First-principles data

At the HSE06+SOC level, electrons in orthorhombic ordered Ba1.5Ca0.5Ge in Ibam shows a maximum PF/τ at 600 K of 17 ×10¹⁰ W/(m K² s) and a maximum PF/τ at 900 K of 26 ×10¹⁰ W/(m K² s).
At the r2SCAN+rVV10 level, amorphous Ge27In15Te58 (remark: a learned potential made the glass; this method failed its lab check; its conductivities tend to be low) shows a vibrational thermal conductivity at 600 K in the Allen–Feldman model of 0.147 W/(m·K).
According to r2SCAN with HSE06 band edges, a film of crystalline NbPt on amorphous Al2O3, with 7 O/nm² at the interface (remark: a learned potential made the glass; doubtful) has a p-type barrier height of 3.552 eV.
According to DFT (r2SCAN), tetragonal Hf2TiPt in P4/mmm has an intraband plasma frequency of 3.31 eV, an RMS Fermi velocity of 3.69 ×10⁵ m/s, a product of electrical resistivity ρ and carrier mean free path λ of 17.8 ×10⁻¹⁶ Ω m², a min. plasma freq. of 3.17 eV, a plasma frequency along the direction where it is highest of 3.38 eV and a figure of merit ρλ along the optimal transport axis of 17.3 ×10⁻¹⁶ Ω m².
In experiments on ZnTe (F-43m), the shear modulus is 23.5 GPa, the Young's modulus is 61.1 GPa and the Poisson's ratio is 0.3. In experiments on ZnTe (cubic ZnS type, F-43m), the bulk modulus is 51 GPa (mean cation polyhedral modulus, equals crystal's by symmetry). In experiments on ZnTe (sphalerite type, F-43m), the density is 5.641 g/cm³ (298 K, X-ray diffraction). At the r2SCAN+rVV10 level, wurtzite ZnTe in P63mc shows a modulus of rigidity of 24.7 GPa, an E-modulus of 64.0 GPa, a Poisson coefficient of 0.29, a volumetric mass density of 5.70 g/cc, a bulk modulus B of 52.0 GPa and a universal anisotropy index A^U of 0.28.
According to DFT (r2SCAN), monoclinic NaCdSbS3 in C2/c has a stiffness matrix element C11 of 45.7 GPa, a stiffness matrix element C12 of 9.9 GPa, a stiffness matrix element C13 of 18.7 GPa, a stiffness matrix element C22 of 32.7 GPa, a stiffness matrix element C23 of 13.1 GPa and a stiffness matrix element C33 of 55.7 GPa.
At the r2SCAN+U level, monoclinic Li4Ni3Fe(PO4)4 in Pm shows a separation of the two highest valence bands in the VBM spin channel of 1.74 eV and an energy spacing ΔE between the α- and β-spin valence-band tops of 1.27 eV.
According to r2SCAN, from the Fermi surface, rock-salt ScS in Fm-3m has an average plasma frequency of 6.71 eV.
At the DFT (r2SCAN) level, orthorhombic CdSi in Cmcm shows a density of states within about 0.4 eV of the Fermi energy of 0.306 states/eV per atom.
According to DFT (r2SCAN), monoclinic CuNpSe2 in P21/c has an effective mass of holes in the [10−1] direction of 0.79 m0, a hole mass along the b-axis of 2.3 m0 and a hole effective mass along a direction 3° from [101] of 3.7 m0.
According to HSE06+SOC, electrons in tetragonal sodium octafluoroprotactinate in I4/mmm (remark: The electrons are so heavy that they may hop rather than move in bands, which the calculation assumes) has a maximum PF/τ at 300 K of 1.1 ×10¹⁰ W/(m K² s), a maximum PF/τ at 600 K of 0.58 ×10¹⁰ W/(m K² s) and a maximum PF/τ at 900 K of 0.39 ×10¹⁰ W/(m K² s).
At the DFT (r2SCAN) level, hexagonal Hf3Zr3IrBi2 in P-62m shows a CIE 1976 lightness of 78, a CIE 1976 a* coordinate of -1, a b* of 6 and a C* value in CIELAB color space of 6.
At the r2SCAN+rVV10 level, tetragonal Hg4TeSeS2(1 1 0) surface in I-42m shows a surface energy of 0.30 J/m².
According to DFT (r2SCAN), orthorhombic Li5NI2 in Immm has a volume of 20.4 Å3/atom.
According to DFT-LDA, orthorhombic RbSc2Cl7 in Cmmm (biaxial ε∥ = +1.5%, (001) plane) has a calculated energy gap of 2.36 eV.
When NpAs2 (P4/nmm) is measured, the volume is 20.95 Å³/atom (diffraction). At the DFT (r2SCAN) level, tetragonal neptunium diarsenide in P4/nmm shows a volume of 21.8 Å3/atom.
According to DFT (r2SCAN), orthorhombic TiFeNiIr in Pmmm has a zz component of the Ni electric-field-gradient tensor in its principal axis system of 1.96 ×10²¹ V/m², an EFG asymmetry (Ni) of 0.04, a Ni quadrupolar coupling magnitude of 7.69 MHz and a frequency of the uppermost Ni NQR line of 3.85 MHz.
According to DFT (r2SCAN), monoclinic Ca3Sc2HfAs6 in C2/m has a CIE 1976 lightness of 67, a CIE 1976 a* coordinate of -3, a b* of 8 and a C* value in CIELAB color space of 8.
According to PET-OMat-S (machine-learned potential), cubic CrRuIrGa in F-43m (remark: not the ground state) has a ΔEf of -0.26 eV atom⁻¹.
At the PET-OMat-S (machine-learned potential) level, tetragonal MoRu2Co in P4/mmm shows a K0 of 262 GPa.
At the DFT (r2SCAN) level, orthorhombic GaAlO3 in Pna21 shows an average Ga Bader charge of 1.98 e, an average Al Bader charge of 2.59 e and an average O Bader charge of -1.52 e.
When Ga on Si is measured, the Schottky barrier for electrons is 0.78 eV (single crystal, (111) face, 298 K, cleaved surface, 1 monolayer Ga coverage). At the r2SCAN with HSE06 band edges level, the Ga/Si(110) contact shows an n-type barrier height of 0.736 eV and a p-type barrier height of 0.383 eV.
At the HSE06+SOC level, electrons in orthorhombic Sr3WN4 in Pmn21 shows a thermopower S with 1e+18 carriers/cm³ at 900 K of -643 μV K⁻¹, a thermopower S with 1e+19 carriers/cm³ at 900 K of -445 μV K⁻¹, a thermopower S with 1e+20 carriers/cm³ at 900 K of -251 μV K⁻¹ and a thermopower S with 1e+21 carriers/cm³ at 900 K of -94 μV K⁻¹.
At the r2SCAN+rVV10 level, triclinic C18H34N4O6 in P-1 shows an energy above the convex hull of 85 meV/atom, an atomization energy per atom of 4.48 eV atom⁻¹ and a volumetric mass density of 1.36 g/cc.
According to DFT (r2SCAN), the InBi/GaN(000-1) contact has an interface energy of 1.32 J/m².
At the hybrid DFT (HSE06) level, a Tm monovacancy in cubic thulium dititanate in Fd-3m (remark: further charges may be stable; 4f levels left out) shows a transition level ε(3+/2+) measured from the VBM of 0.97 eV, a transition level ε(3+/2+) measured down from the CBM of 3.44 eV, a transition level ε(2+/0) measured from the VBM of 1.07 eV, a transition level ε(2+/0) measured down from the CBM of 3.34 eV, a transition level ε(0/3-) measured from the VBM of 1.10 eV and a transition level ε(0/3-) measured down from the CBM of 3.31 eV.
At the DFT (r2SCAN) level, orthorhombic TiRuAs in Pnma shows a density of states at the Fermi level of 0.75 per eV per atom.
According to r2SCAN+rVV10 shifted to the HSE06 gap, monoclinic CsScGeSe3 in P21/m has a calculated absorption threshold measured from the band-gap energy of 0.13 eV, a threshold energy for direct absorption of 10 per micrometer of 2.28 eV, a coefficient of direct absorption for 589 nm light of 4.9 per μm and an ideal PCE at 0.5 μm absorber thickness (direct transitions only) of 26.6 %.
According to HSE06+SOC, electrons in monoclinic C16H16I2O14Zn2 in C2 (remark: The electrons are so heavy that they may hop rather than move in bands, which the calculation assumes) has a thermopower S with 1e+18 carriers/cm³ at 300 K of -717 μV K⁻¹, a thermopower S with 1e+19 carriers/cm³ at 300 K of -518 μV K⁻¹, a thermopower S with 1e+20 carriers/cm³ at 300 K of -318 μV K⁻¹ and a thermopower S with 1e+21 carriers/cm³ at 300 K of -97 μV K⁻¹.
At the r2SCAN with HSE06 band edges level, a H interstitial in tetragonal MgCuAs in P4/nmm (in the growth environment that most promotes this defect) shows a formation energy ΔEf with the Fermi level at the center of the bandgap of 1.99 eV.
According to r2SCAN+rVV10 with HSE06 band edges, interstitial Te in defect chalcopyrite CdAl2Te4 in I-4 (in the growth that favours it most) (remark: further charges may be stable) has a formation energy at the VBM for charge state +4 of 1.50 eV, a formation energy at the VBM for charge state +3 of 1.02 eV, a formation energy at the VBM for charge state +2 of 0.75 eV, a formation energy at the VBM for charge state +1 of 1.38 eV, a formation energy at the VBM for charge state 0 of 2.08 eV and a formation energy at the VBM for charge state -1 of 4.34 eV.
At the WC level, cadmium silicon diphosphide chalcopyrite (ε_[110] = -2.4%, uniaxial) shows a CBM effective mass of 0.33 m0.